Computed values

r2SCAN predicts that the yttrium manganese silicide YMnSi [P4/nmm] has a net spin moment of 0.00 μ_B/atom.
r²SCAN+U gives the titanium oxide Ti4O7 [C2/m] a formation energy from the elements of -3.20 eV atom⁻¹. When Ti4O7 (P-1) is measured, the formation enthalpy is -3389.6 kJ/mol (298 K).
r2SCAN predicts that monoclinic GdKO8W2 (at a temperature of 600 K) has a frequency at 50% cumulative lattice thermal conductivity of 55 cm-1 and a frequency at 90% cumulative lattice thermal conductivity of 619 cm-1.
r2SCAN predicts that the W-Fe-Pt compound WFe2Pt9 [P4/mmm] has a stiffness matrix element C11 of 353 GPa, a stiffness matrix element C12 of 209 GPa, a stiffness matrix element C13 of 209 GPa, a stiffness matrix element C33 of 349 GPa, a stiffness matrix element C44 of 126 GPa and a stiffness matrix element C66 of 126 GPa.
r2SCAN gives Sr2Au3Sn [Pmm2] a G of 22.4 GPa, a Young modulus of 59.1 GPa, a Poisson coefficient of 0.32, a density ρ of 9.32 g/cc, a B of 48.3 GPa and a universal anisotropy factor A_U of 0.75.
r²SCAN with spin–orbit coupling predicts that Cr2Te3 [R-3] has a spin magnetisation of 0.56 T. Measurements on Cr2Te3 (P-31c) find a net moment of 0.8 μB/atom (from magnetisation measurements).
r²SCAN+rVV10 predicts that beta-Cl4Re has an average on-site force constant of Re of 349 N/m and an average on-site force constant of Cl of 115 N/m.
r2SCAN predicts that the lanthanum yttrium germanide La2Y3Ge4 [P2_1/c] has a cell volume per atom of 25.9 Å3/atom.
N12 gives CuGePAs [R3m] a theoretical electronic band gap of 0.00 eV.
r²SCAN+rVV10 predicts that As2O2Cl6 [P21/c] has an EFG V_zz (As) of -5.91 ×10²¹ V/m², a quadrupole asymmetry parameter for arsenic of 0.15, a magnitude of the As quadrupole coupling constant of 44.5 MHz, a highest nuclear quadrupole resonance frequency of arsenic of 22.3 MHz, an EFG V_zz (O) of 13.3 ×10²¹ V/m² and a quadrupole asymmetry parameter for oxygen of 0.57.
r²SCAN+U+rVV10 gives C3H4FeO5 [Pc] an average Bader volume of Fe of 9.9 Å³, an average Bader volume of H of 5.7 Å³, an average Bader volume of C of 6.2 Å³ and an average Bader volume of O of 14.9 Å³.
PET-MAD, harmonic, on a structure that the potential relaxed and DFT didn't gives the Zr-Zn-Bi compound ZrZnBi2 [P2/m] a lowest Γ-point optical phonon frequency from a machine-learned potential (negative if imaginary) of 5 cm-1, a MLIP highest zone-center phonon frequency without the non-analytical correction of 237 cm-1, a phonon ω_min over cell-doubling q (ML potential, < 0 if imaginary) of -36 cm-1, a largest imaginary phonon frequency from a machine-learning potential (given as negative, 0 if none) of -36 cm-1 and a highest phonon frequency from a machine-learned interatomic potential of 241 cm-1.
r²SCAN+U gives 2H-CuFeO2 [P6_3/mmc] a μ_0M of 0.00 T and an energy of the lowest non-ferromagnetic order relative to the ferromagnetic state of -12 meV per magnetic atom. In experiments on CuFeO2 (delafossite, rhombohedral, R-3m), the saturation moment per atom is 1.25 μB (powder, in a saturating field, 8 K, pulsed-field magnetization).
r2SCAN predicts that Ca3Al5 [Cmcm] has a free-carrier plasma energy without interband screening of 2.77 eV, a minimum unscreened plasma energy over polarizations of 1.81 eV, a first (lowest) plasmon energy of 12.42 eV, a plasmonic FOM (−Re ε/Im ε) at 633 nm of 0.01, a solar absorptivity of the opaque material of 41 % and a luminous transmittance T_lum for a 10 nm thin film of 19 %.
r2SCAN predicts that C2PbSnTi4 [P2/m] has a formation energy from the elements of -0.74 eV atom⁻¹.
r2SCAN gives Sc6NiRh2 [Fmmm] a net spin moment of 0.38 μ_B/atom.
derived from the RPA on formation and cohesion (on r²SCAN's orbitals) predicts that the calcium yttrium oxide CaY2O4 [I-42d] has an E_form(RPA) normalised by the number of O atoms of -6.33 eV.
r²SCAN with spin–orbit coupling gives tetragonal O3W [P4/nmm] a valence-band spin-splitting energy of 0.00 meV, a valence-band spin-splitting coefficient α of 0.00 eV Å, a CB spin splitting of 0.00 meV and a conduction band spin splitting parameter α_c of 0.00 eV Å.
r²SCAN+rVV10 with HSE06 band edges predicts that orthorhombic InS(101) with a hexagonal GaN(10-10) overlayer has a valence band offset ΔE_v (positive if lower in InS) of -1.14 eV and a conduction band offset ΔE_c (positive if lower in InS) of 0.175 eV.
r2SCAN gives ZnTl2SnSb4 [I-42m] a lowest optical phonon frequency at Γ (imaginary shown as negative) of 31.58 cm-1.
r²SCAN+U gives the thallium cerium indium chloride Tl2CeInCl6 [P2_1/c] a convex hull distance ΔE_hull of 45 meV per atom and a density ρ of 4.40 g/cc.
r2SCAN gives the (001) facet of Sc-Ni-Cu compound ScNiCu2 [Pmmn] (spin-paired calculation) a surface formation energy of 1.71 J m-2.
r2SCAN gives F [Cmce] (under 4 GPa pressure) a theoretical electronic band gap of 3.61 eV.
r²SCAN+rVV10 predicts that C14H15Cl2N3Zn [P-1] has a cell volume per atom of 10.7 Å3/atom.
r²SCAN with HSE06's shift predicts that amorphous antimony-tellurium (31 at.% Sb and 69 at.% Te) (remark: a learned potential made the glass; this method failed a lab check: Tauc gap, between like materials) has a theoretical Tauc-plot optical bandgap of 0.604 eV.
r2SCAN gives the hafnium boride HfB12 [Fm-3m] a Re(ε) at 633 nm of -2.0 and an Im(ε) at 633 nm of 2.9.
r2SCAN predicts that a vacancy of Hf next to interstitial Li in monoclinic HfO2 [P21/c] (remark: the atom fills the vacancy) has a metastable (2-/3-) charge transition level above the VBM of 0.67 eV.
r2SCAN gives the (111) surface of PrRh3B [Pm-3m] (ending in half a plane of B over PrRh3) a scalar surface stress ½ Tr f (positive if tensile) of 1.9 N/m.
r2SCAN predicts that BeSiAsP [Cc] has a stiffness matrix element C46 of -1.0 GPa.
r²SCAN+U predicts that NiO9Se3Sr2 [P-1] (at a temperature of 300 K) has a median mean free path (MFP) of heat-conducting phonons of 16 nm, a κ-weighted median phonon speed of 2.2 km/s and a κ-weighted median phonon relaxation time of 6.0 ps.
r2SCAN gives the lithium iridium gallium silicide Li4Ir2GaSi [P-4m2] an imaginary part of the dielectric constant due to interband transitions at 0.5 eV of 65, an imaginary part of the dielectric constant due to interband transitions at 0.75 eV of 31, an imaginary part of the dielectric constant due to interband transitions at 1 eV of 35, an imaginary part of the dielectric constant due to interband transitions at 1.25 eV of 25, an imaginary part of the dielectric constant due to interband transitions at 1.5 eV of 17 and an imaginary part of the dielectric constant due to interband transitions at 2 eV of 14.
r2SCAN predicts that the Ba-Pt-Al compound BaPt2Al9 [I4_1/amd] has an EFG V_zz (Ba) of -1.56 ×10²¹ V/m², a quadrupole asymmetry parameter for barium of 0.00, a magnitude of the Ba quadrupole coupling constant of 8.90 MHz and a highest nuclear quadrupole resonance frequency of barium of 4.45 MHz.